DFT results

ZnIrBa2 (R3m, rhombohedral)
functional: r²SCAN+rVV10
single-crystal elastic constant C11: 59.0 GPa
single-crystal elastic constant C12: 34.2 GPa
single-crystal elastic constant C13: 6.7 GPa
single-crystal elastic constant C33: 21.7 GPa
single-crystal elastic constant C44: 1.6 GPa
single-crystal elastic constant C14: 0.8 GPa

SnIn2Te2 (C2/m, monoclinic), 119Sn Mössbauer spectrum
functional: r²SCAN+rVV10
isomeric shift of Sn referred to CaSnO3 or SnO2: 3.27 mm/s
quadrupolar splitting for Sn: 0.86 mm/s
tin electric field gradient (V_zz): -10.4 ×10²¹ V/m²

Ba3La2C5O15F2 (C2/m, monoclinic)
functional: r2SCAN meta-GGA
remark: without LO-TO splitting
highest Γ-point phonon frequency: 1539 cm⁻¹

ScTi2N (P63/mmc, hexagonal)
functional: r2SCAN meta-GGA
remark: doubtful: it includes the strain energy of another functional's geometry
formation energy from the elements: -1.0 eV atom⁻¹

Cs2NpCl4F2 (C2/m)
functional: r²SCAN+rVV10
cell volume per atom: 30 Å^3/atom

Ru2BaXe5F22 (Fmmm, orthorhombic)
functional: r2SCAN meta-GGA
d_NN(Ru–F): 1.86 angstrom
d_NN(Xe–F): 2.01 angstrom
d_NN(Ba–F): 2.75 angstrom

InCdTi10 (C2/m, monoclinic)
functional: optB88-vdW
theoretical electronic band gap: 0.0 eV

IrLiRb2Br6 (P-3m1, trigonal), +2.4% biaxial strain in the (11-20) plane, other dimensions held
functional: PET-OMat-S (machine-learned potential)
ΔE vs. the undeformed cell: 2.148 meV/atom
average in-plane stress (tensile positive): 0.385 GPa

In2Sn2S5 (C2/m)
functional: r²SCAN+rVV10
m_e* at 25° from [10−1]: 0.24 m_e
electron effective mass along the b axis: 0.26 m_e
m_e* at 24° from [101]: 1.1 m_e

Pd4Mo (I4/m, tetragonal)
functional: r2SCAN meta-GGA
reflectance (λ = 450 nm): 70 %
reflectance (λ = 550 nm): 74 %
reflectance (λ = 633 nm): 71 %
reflectance (λ = 650 nm): 69 %

CdMgCaF6 (P42nm, tetragonal)
functional: r2SCAN meta-GGA
E above hull: 56 meV/atom
cohesive energy of the solid: 4.60 eV atom⁻¹
mass density: 3.88 g cm⁻³

SnBa2Te3 (P-3m1, trigonal)
functional: PET-OMat-S (machine-learned potential)
cell volume per atom: 41 Å^3/atom

ZrB12 (Fm-3m), +2.4% biaxial strain in the (111) plane, other dimensions held
functional: CHGNet 0.3.0 (machine-learned potential)
remark: without LO-TO splitting
highest Γ-point phonon frequency: 910 cm⁻¹
measured: unstrained ZrB12 (Fm-3m): highest zone-centre phonon = 1090 cm⁻¹ (single crystal, polarised Raman scattering)

V4Mn3GdO12 (Im-3, cubic)
functional: r2SCAN meta-GGA
remark: the magnetic order is undecided
maximum atomic magnetic moment μ_max: 6.88 μ_B
saturation magnetisation μ_0M_s: 0.74 T
absolute value of the spin polarization at E_F: 100 %
energy of the lowest non-ferromagnetic order relative to the ferromagnetic state: -1 meV per magnetic atom

ZnPtPd2 (P4/mmm, tetragonal)
functional: r2SCAN meta-GGA
lightness (L*): 82
a* (CIELAB colour): 1
colour coordinate b*: 4
chroma C*: 4

Cd5Mg3Sb8 (P1, triclinic), temperature: 900, bands: hse06, carriers: holes, doping: 19
functional: AMSET without the carriers' screening of phonons (r²SCAN's bands fitted to HSE06's, with spin-orbit coupling)
AMSET-calculated hole mobility μ_h at 900 K: 46 cm²/(V s)
μ_h (AMSET, 900 K, second-best axis): 36 cm²/(V s)
ratio of POP to total scattering rate for holes in the pristine crystal at T = 900 K: 97 %
hole POP scattering rate at 900 K (undoped crystal): 86.6 per ps
μ_p from AMSET at 900 K and 10¹⁹ holes/cm³: 42 cm²/(V s)
AMSET electrical conductivity at 900 K for a hole concentration of 10¹⁹ cm⁻³: 68 S/cm

Co2UN2 (Pmmn)
functional: r2SCAN meta-GGA
cell volume per atom: 12 Å^3/atom

CrK3O4 (Fmm2, orthorhombic)
functional: HSE06 hybrid DFT
formation energy from the elements: -1.8 eV atom⁻¹

CuPd(110) deposited on N-terminated tungsten carbide-structured TaN(10−12)
functional: r²SCAN+rVV10
ideal work of separation (W_sep): 2.10 J m⁻²
W_ad (capped at 2γ_metal): 2.10 J m⁻²
Young–Dupré contact angle: 86 deg
interfacial distance: 1.71 angstrom

Al4MgAs4Se (R3m, rhombohedral)
functional: TPSS
remark: doubtful: it includes the strain energy of another functional's geometry
formation energy from the elements: -0.6 eV atom⁻¹

AlCaSiH (P3m1, trigonal)
functional: r2SCAN meta-GGA
largest component of the Pockels tensor: 8.87 pm/V
maximum electro-optic figure of merit n³r: 315 pm/V
maximum n³r/ε with ε along the applied field: 15.0 pm/V

AuIrBa6 (R3, rhombohedral)
functional: r2SCAN meta-GGA
mass density: 4.75 g cm⁻³
ΔE vs. competing phases: -18 meV/atom
cohesive energy of the solid: 3.21 eV atom⁻¹
density of states at the Fermi energy: 0.45 per eV per atom

NbTaY2Si2 (P-4m2, tetragonal)
functional: r2SCAN meta-GGA
site-resolved magnetic moment (Y): 0.22 μ_B
site-resolved magnetic moment (Ta): 0.03 μ_B
site-resolved magnetic moment (Nb): 0.04 μ_B

Pt6WMg (Fm-3m, cubic)
functional: r2SCAN meta-GGA
magnesium electric field gradient (V_zz): 0.00 ×10²¹ V/m²
tungsten electric field gradient (V_zz): 0.00 ×10²¹ V/m²

MnPo (P4/nmm, tetragonal)
functional: r²SCANh
maximum atomic magnetic moment μ_max: 4.46 μ_B
saturation magnetisation μ_0M_s: 0.00 T
energy of the lowest non-ferromagnetic order relative to the ferromagnetic state: -215 meV per magnetic atom

L12 Rh3Ta (Pm-3m, cubic)
functional: PBEsol+DMFT
largest screened d-shell local moment in the paramagnetic phase: 0.058 μ_B
max. instantaneous d moment: 1.264 μ_B
quasiparticle mass enhancement: 1.131

YbI2 (P-3m1), holes
functional: HSE06+SOC
remark: The holes are so heavy that they may hop rather than move in bands, which the calculation assumes
S at carrier concentration 1e+18 cm⁻³ and T = 300 K: 874 μV K⁻¹
S at carrier concentration 1e+19 cm⁻³ and T = 300 K: 676 μV K⁻¹
S at carrier concentration 1e+20 cm⁻³ and T = 300 K: 477 μV K⁻¹
S at carrier concentration 1e+21 cm⁻³ and T = 300 K: 282 μV K⁻¹

CrMnB (C2/c)
functional: r2SCAN meta-GGA
orbital-resolved DOS at E_F for Cr 3d (eV⁻¹ per Cr atom): 0.43
orbital-resolved DOS at E_F for Mn 3d (eV⁻¹ per Mn atom): 0.58
orbital-resolved DOS at E_F for B 2p (eV⁻¹ per B atom): 0.057

In4K14O13 (P21/c, monoclinic)
functional: r²SCAN shifted to the HSE06 gap
photon energy hν at the 1 per micron onset of direct absorption: 3.40 eV
theoretical absorption onset energy minus bandgap: 0.10 eV
photon energy hν at the 10 per micron onset of direct absorption: 3.96 eV
direct contribution to the absorption coefficient at 589 nm: 0.00 per μm
photovoltaic efficiency limit of a 0.5 μm film from direct optical transitions: 1.8 %

Sc2Se3 (R-3, rhombohedral), at 600 K
functional: r2SCAN meta-GGA
frequency at 50% cumulative lattice thermal conductivity for 100 nm grains: 57 cm⁻¹
frequency at 90% cumulative lattice thermal conductivity for 100 nm grains: 138 cm⁻¹

Ca6Au2NS (P21/c)
functional: r²SCAN+rVV10
plasma energy: 2.06 eV
root-mean-square Fermi velocity: 2.50 ×10⁵ m/s
bulk resistivity × electron mean free path: 31.0 ×10⁻¹⁶ Ω m²
ω_p,min: 1.78 eV
largest intraband plasma frequency: 2.42 eV
product of bulk resistivity and mean free path (ρ_0λ) along the optimal axis: 24.2 ×10⁻¹⁶ Ω m²

La8P3NSe4 (R-3m, rhombohedral)
functional: r²SCAN+rVV10
cell volume per atom: 27 Å^3/atom